DFT results

* Cs2KUCl6 in Fm-3m: r2SCAN+U sizes of spin moments (with spin-orbit coupling, U) 2.60 μB, net spin moment (with spin-orbit coupling) 2.90 μB per formula unit
* ZnP2O4H4 in Pmma, chlorine substitutional on oxygen (Cl_O) (2-fold site), 1/16 substitution: LDA net spin moment of the cell 1 μB, largest spin moment on one atom 0.473 μB
* Hf6CoZn2 in P-62m, niobium substitutional on hafnium (Nb_Hf) (13-fold site), x_Nb = 8.33%: PBEsol+DMFT largest lasting moment of a d shell in the paramagnet 0.248 μB, largest instantaneous moment of a d shell 1.816 μB
* LaPdZn2Al in Imm2: r2SCAN bulk modulus 85 GPa
* Ga5P4Sb in Cm: HSEsol (remark: doubtful) hole mass (harmonic mean over directions) 0.222 m_e
* zirconium orthogermanate in C2/m: PBEsol (remark: doubtful) hole mass (harmonic mean over directions) 2.341 m_e
* tetragonal Ga2AsP(001) [zincblende (100)]/SiO2(001) [I-42d]: r2SCAN+rVV10 with HSE06 band edges valence offset (film less substrate) 4.10 eV, conduction offset (film less substrate) -1.96 eV
* zinc-blende aluminium antimonide: r2SCAN+rVV10 and r2SCAN elastic constant (C11) 87.5 GPa, elastic constant (C12) 42.6 GPa, elastic constant (C44) 41.3 GPa [expt.: C11 88 GPa, C12 43.4 GPa, C44 41 GPa]
* CdSnAsP (001) in I212121: r2SCAN+rVV10 (remark: about 0.5 eV less on a face of like energy) surface semilocal electron affinity 4.58 eV, surface semilocal ionisation energy 5.12 eV
* Cs2LiCeAt6 in Fm-3m: r2SCAN+rVV10 electrons per atom (filled shells, Cs 5p) 6.0, band centre from the valence band top (filled shells, Cs 5p) -8.85 eV, electrons per atom (filled shells, Ce 5d) 1.8, band centre from the valence band top (filled shells, Ce 5d) -3.01 eV, electrons per atom (filled shells, Ce 4f) 1.3, band centre from the valence band top (filled shells, Ce 4f) -0.19 eV
* Al2Si2O7 in P21/m: SevenNet-0 (machine-learned potential) formation energy -2.80 eV/atom [expt.: Al2Si2O7 (metakaolinite): formation enthalpy -3341 kJ/mol (298 K)]
* cubic Sc2O3 in Ia-3, N on O's site next to a vacancy of O: PBE0 transition level above valence band (+4/+2) 1.84 eV, transition level above valence band (+2/+1) 2.03 eV, transition level above valence band (+1/0) 4.25 eV, transition level above valence band (0/-1) 4.94 eV
* CN in Pnnm, uniaxial strain ∥ [010]: +1%: MACE-MPA-0+D3(BJ) (machine-learned potential) energy relative to the unstrained cell 0.680 meV/atom, uniaxial stress, positive in tension 3.510 GPa
* lead(II) molybdate in I41/amd: r2SCAN formation energy -1.93 eV/atom [expt.: PbMoO4 (wulfenite, I41/a): formation enthalpy -1051.9 kJ/mol (298.15 K)]
* CaZn2As2 in P-3m1: HSE06 calculated band gap 1.23 eV
* Sr3Ag2In7 in R-3m: r2SCAN plasma frequency 4.97 eV, rms Fermi velocity 7.87 ×10⁵ m/s, resistivity times mean free path 16.7 ×10⁻¹⁶ Ω m², lowest plasma frequency 3.99 eV, highest plasma frequency 5.40 eV, resistivity times mean free path along best axis 14.6 ×10⁻¹⁶ Ω m²
* AgCu2I4 in I-4: HSE06 lowest optical phonon at the zone centre (negative if imaginary) 38.54 cm⁻¹
* C12H10Eu2O16 in P-1: r2SCAN+rVV10 elastic constant (C45) 5.2 GPa, elastic constant (C46) 2.2 GPa, elastic constant (C56) 5.1 GPa
* La2AgSi in P21/m: r2SCAN mean Bader basin volume (La) 26.1 Å³, mean Bader basin volume (Ag) 28.2 Å³, mean Bader basin volume (Si) 30.9 Å³
* LiInRh4O8 in F-43m, at 300 K: r2SCAN lattice thermal conductivity 30 W/(m K), isotopically pure lattice thermal conductivity 30 W/(m K), lattice thermal conductivity in 100 nm grains 13 W/(m K), lattice thermal diffusivity 11 mm²/s, isochoric heat capacity 2.66 MJ/(m³ K), heat capacity weighted anharmonic linewidth percent of frequency 0.79
* Ce3Mg2Pt3Ga in Amm2: r2SCAN mean Bader basin volume (Ce) 21.3 Å³, mean Bader basin volume (Mg) 7.5 Å³, mean Bader basin volume (Pt) 33.6 Å³, mean Bader basin volume (Ga) 18.6 Å³
* Cs4Au2PSb in Amm2: PET-MAD-S 1.6 (machine-learned potential) bulk modulus 17 GPa
* Y6Pd2LiAg3 in I4mm: LDA (remark: doubtful: it includes the strain energy of another functional's geometry) formation energy -0.44 eV/atom
* Ca2GaSn in P21/m: r2SCAN colour CIELAB (L*) 74, colour CIELAB (a*) 1, colour CIELAB (b*) 1, colour CIELAB (C*) 1
* Fr3Rb2Br5 in C2/m: r2SCAN+rVV10 hole mass (at 3° from c) 5.8 m_e, hole mass (along b) 7.0 m_e, hole mass (at 3° from the normal to the bc plane) 9.6 m_e
* Sn6Se5S in C2/m: HSE06 calculated band gap 0.00 eV
* film of cubic ScAl3(100) on cubic YNiBi(100): r2SCAN+rVV10 with HSE06 band edges (remark: this method failed a lab check: a barrier's change between two metals on one substrate) electron barrier 0.21 eV, hole barrier 0.01 eV
* amorphous Ba37Pb23Te40 oxide: r2SCAN+rVV10 (remark: a learned potential made the glass) density 5.846 g/cm³, Young's modulus 32.260 GPa, mean coordination of the cations 4.902, mean bond length 2.452 Å, formation energy -1.861 eV/atom
* Cu3TaSe2S2 in Cmm2: HSE06 calculated band gap 2.66 eV
* KEuSiS4 in P21: r2SCAN (remark: may be too low, without LO-TO splitting) highest phonon frequency 546 cm-1
* La5CS4 (001) in I4/m: r2SCAN adsorption energy of whole N2 in r2SCAN -1.19 eV
* β′-As2Te3 in P21/m: HSE06 undoped Seebeck coefficient (300 K) -508 μV/K, undoped Seebeck coefficient (600 K) -233 μV/K, undoped Seebeck coefficient (900 K) -119 μV/K